Experimental results

Q: What volume of the unit cell has been measured for BaB2O4 (R3c, hexagonal axes, Z = 18, 323 K, diffraction)?
A: 1754 Å³.

Task: give the experimental result for Ba2PbO4 (K2MgF4 type, I4/mmm, Z = 2).
Answer: volume of the unit cell 246 Å³

Q: What volume of the unit cell has been measured for CsCl (NaCl structure, Fm-3m, 8 atoms per cell, 758 K, high-temperature phase)?
A: 354.7 Å³.

Q: What volume of the unit cell has been measured for CeSn3 (cubic, Pm-3m, 4 atoms per cell)?
A: 104.6 Å³.

Task: give the experimental result for NaN3 (F5_1, trigonal, R-3m, hexagonal axes, Z = 3).
Answer: volume of the unit cell 175.1 Å³

Q: What volume of the unit cell has been measured for PrFe4Sb12 (Im-3, 34 atoms per cell, X-ray diffraction)?
A: 762.3 Å³.

Task: give the experimental result for C11H8IN3O (P-1, 48 atoms per cell, 298 K, diffraction).
Answer: volume of the unit cell 552.5 Å³

Q: What volume of the unit cell has been measured for Rb2PbCl6 (Fm-3m, Z = 4, diffraction)?
A: 1061 Å³.

Q: What volume of the unit cell has been measured for Ir (Fm-3m, 4 atoms per cell)?
A: 56.62 Å³.

Task: give the experimental result for AlH6ClO4 (C2/c, 48 atoms per cell, 296 K, diffraction).
Answer: volume of the unit cell 494.5 Å³

Task: give the experimental result for K3YbV2O8 (P-3m1, Z = 1, single crystal, 293 K, single-crystal X-ray diffraction).
Answer: volume of the unit cell 224 Å³

Q: What volume of the unit cell has been measured for ZnP2H16C5Cl2O9 (P-1, Z = 2, 120 K, diffraction)?
A: 718.6 Å³.

Q: What volume of the unit cell has been measured for TmS (Fm-3m, Z = 4)?
A: 159.2 Å³.

Q: What volume of the unit cell has been measured for YBa2Cu3O6 (tetragonal, P4/mmm, 12 atoms per cell)?
A: 175.8 Å³.

Task: give the experimental result for TmCu2Ge2 (I4/mmm, Z = 2, diffraction).
Answer: volume of the unit cell 164.6 Å³

Q: What volume of the unit cell has been measured for Fe2Ti (MgZn2 type Laves phase, P63/mmc, 12 atoms per cell)?
A: 154.7 Å³.

Q: What volume of the unit cell has been measured for GdRh2 (C15 Cu2Mg type, Fd-3m, 24 atoms per cell)?
A: 424.2 Å³.

Task: give the experimental result for FeGeMn (Ni2In type, P63/mmc, 6 atoms per cell).
Answer: volume of the unit cell 76.2 Å³

Q: What volume of the unit cell has been measured for Mg5Hg3 (D8_8, P63/mcm, Z = 2)?
A: 350.4 Å³.

Task: give the experimental result for WCl4O (I4, Z = 2, diffraction).
Answer: volume of the unit cell 287.3 Å³

Task: give the experimental result for SrAl2Ge2 (trigonal CaAl2Si2-type, P-3m1, Z = 1, 300 K, powder X-ray diffraction).
Answer: volume of the unit cell 115.1 Å³

Q: What volume of the unit cell has been measured for Ba3UFeSe6 (K4CdCl6 type, R-3c, hexagonal axes, Z = 6)?
A: 1880 Å³.

Task: give the experimental result for KClO3 (P21/m, 10 atoms per cell, diffraction).
Answer: volume of the unit cell 173.2 Å³

Task: give the experimental result for RbCuC2 (P42/mmc, 8 atoms per cell, diffraction).
Answer: volume of the unit cell 201.1 Å³

Q: What volume of the unit cell has been measured for AmI3 (BiI3 type, R-3, hexagonal axes, Z = 6)?
A: 979.8 Å³.

Task: give the experimental result for Rb2KAlF6 (elpasolite, Fm-3m, Z = 4, single crystal, 293 K, single-crystal X-ray diffraction).
Answer: volume of the unit cell 656 Å³

Q: What volume of the unit cell has been measured for LaPb3 (Pm-3m, 4 atoms per cell)?
A: 118 Å³.

Task: give the experimental result for CsBrO3 (G0_7 type, R3m, hexagonal axes, 15 atoms per cell).
Answer: volume of the unit cell 296.5 Å³

Q: What volume of the unit cell has been measured for Cs2AgBiCl6 (double perovskite, Fm-3m, Z = 4)?
A: 1252 Å³.

Task: give the experimental result for V6C5 (P3112, 33 atoms per cell).
Answer: volume of the unit cell 323.1 Å³

Q: What volume of the unit cell has been measured for H5C3N2ClO (P21/c, 48 atoms per cell, 173 K, diffraction)?
A: 503 Å³.

Task: give the experimental result for Tb (hcp, P63/mmc, 2 atoms per cell).
Answer: volume of the unit cell 63.17 Å³